Simulation summary

Zr₄CTe₅ [C2/m, #12] by r²SCAN+rVV10 → interband ε2 (0.5 eV) 25, interband ε2 (0.75 eV) 22, interband ε2 (1 eV) 12, interband ε2 (1.25 eV) 9.7, interband ε2 (1.5 eV) 7.9, interband ε2 (2 eV) 10
CeFe₂Al₁₀ [Cmcm, #63] by r²SCAN → shear modulus 80.0 GPa, Young's modulus 188 GPa, Poisson ratio 0.17, density 4.27 g/cm³, hydrostatic bulk modulus 95.2 GPa, universal anisotropy index 0.07
Ca₂Cu₃AgSb₄ [P4̄m2, #115] by r²SCAN → plasma frequency 4.56 eV, rms Fermi velocity 8.47 ×10⁵ m/s, resistivity times mean free path 21.3 ×10⁻¹⁶ Ω m², lowest plasma frequency 1.99 eV, highest plasma frequency 5.40 eV, resistivity times mean free path along best axis 15.5 ×10⁻¹⁶ Ω m²
Tb₂CuGe₄O₁₂ [P1̄, #2] by r²SCAN → bulk over shear modulus 2.36, longitudinal sound speed 5.31 km/s, transverse sound speed 2.76 km/s, mean sound speed 3.09 km/s, Debye temperature 389 K, minimum lattice thermal conductivity 1.1 W/(m K)
BaPtSnSi₂ [I4mm, #107] by r²SCAN (remark: metallic, and in good metals electrons carry most of the heat) → bulk over shear modulus 1.86, longitudinal sound speed 4.39 km/s, transverse sound speed 2.45 km/s, mean sound speed 2.73 km/s, Debye temperature 289 K, minimum lattice thermal conductivity 0.65 W/(m K)
Y₃IrGa₃Si₂ [P6̄2m, #189] by r²SCAN → field gradient Vzz (Si) -4.06 ×10²¹ V/m², field gradient's asymmetry (Si) 0.00
CsLi₃Sn₄Br₁₂ [Im3̄, #204] by r²SCAN+rVV10 → band centre from the valence band top (filled shells, Br 4p) -3.27 eV
Ti3NbB4 [Amm2] by r²SCAN → wavelength (dip in reflectance) 480 nm, reflectance (dip in reflectance) 43 %
Ca(VO)₂(PO₄)₂·4H₂O [P1, #1] by r²SCAN+U → hole mass (at 14° from a) 3.8 m_e, hole mass (at 15° from b) 4.5 m_e
MgZn2O3 [I4/mmm], -0.8% biaxial strain in the (001) plane by MS-B86bl → volume 9.8 Å³/atom
BiMgVO₅ [P2₁/c, #14], Li substitutional on Mg (Li_Mg) by DD-RSH-CAM (remark: further charges may be stable) → transition level above valence band (+1/-1) 1.33 eV, transition level below conduction band (+1/-1) 4.31 eV
hafnium monosilicide [C2/c, #15] by r²SCAN → volume 16.9 Å³/atom; vs lab value: HfSi (Pnma): volume = 16.97 Å³/atom (diffraction)
amorphous Hf70La23Al7 oxynitride with 43% N by r²SCAN+rVV10 (remark: a learned potential made the glass) → harmonic heat capacity (100 K) 0.122 J/(g K), harmonic heat capacity (150 K) 0.174 J/(g K), harmonic heat capacity (200 K) 0.215 J/(g K), harmonic heat capacity (250 K) 0.245 J/(g K), harmonic heat capacity (300 K) 0.267 J/(g K), harmonic heat capacity (400 K) 0.295 J/(g K)
CaNpZr₂O₈ [Cmmm, #65] by r²SCAN → energy above hull 83 meV/atom, cohesive energy 6.79 eV/atom, density 5.94 g/cm³, formation energy with spin-orbit coupling -3.440 eV/atom
GaNbO4 [C2/m], +1.5% biaxial strain in the (001) plane, other dimensions held by PBEsol → calculated band gap 3.54 eV
CeEuOS2 [P4/nmm] by r²SCAN → energy above hull 0.0 meV/atom, cohesive energy 5.76 eV/atom, density 5.71 g/cm³
TlH4Cl [C2/m] by r²SCAN shifted to the HSE06 gap with spin–orbit coupling → refractive index at long wavelengths 1.85, electronic permittivity 3.43, refractive index at 589 nm 1.93, birefringence at long wavelengths 0.272, birefringence at 589 nm 0.333, Abbe number 14
(130)-oriented Hf₄GaC₂ surface [Cmcm, #63] by r²SCAN → adsorption energy of H by r2SCAN -1.381 eV
Au₆In [R3̄, #148] by r²SCAN → density 16.9 g/cm³
Sc₃Si₅ [P6̄2m, #189] by HSE06 → lowest optical phonon at the zone centre (negative if imaginary) 139.9 cm⁻¹
BaLu2CuO5 [Pnma] by r²SCAN+U → net magnetic moment 0.00 μB/atom
CsRbSn₂Sb₂ [P3m1, #156] by r²SCAN+rVV10 → calculated least direct gap 0.51 eV, calculated band gap with spin-orbit coupling 0.35 eV
I4̄2d AgGaTe₂(103) on C2/m AlNbO₄(001), lattice match 2 by r²SCAN+rVV10 with HSE06 band edges → valence offset (film less substrate) 3.52 eV, conduction offset (film less substrate) -0.533 eV
MgGa₂Se₂Te₂ [C2, #5] by r²SCAN → static dielectric constant 9.6